First-principles data

* ScAuGe (P63mc), -1.5% biaxial strain in the (0001) plane: AM05 volume 17.9 Å³/atom; vs experiment: unstrained ScAuGe (P63mc): volume = 18.34 Å³/atom (diffraction)
* Cr₃AlB₄ (Pmmm, No. 47), uniaxial [010] strain of +1.5%: r2SCAN density of states within about 0.2 eV of the Fermi level 0.416 states/eV per atom